Calculated properties

[r2SCAN+rVV10] bct In(101)/cubic Laves phase PrMg2(111) interface: work of separation = 2.20 J/m^2, shortest nearest-neighbour distance across the interface = 2.91 Å, junction contact potential = 0.647 eV
[LDA] hcp Li in P6_3/mmc: atomic volume = 19.0 Å3/atom [expt.: volume = 21.34 Å³/atom (78 K, diffraction)]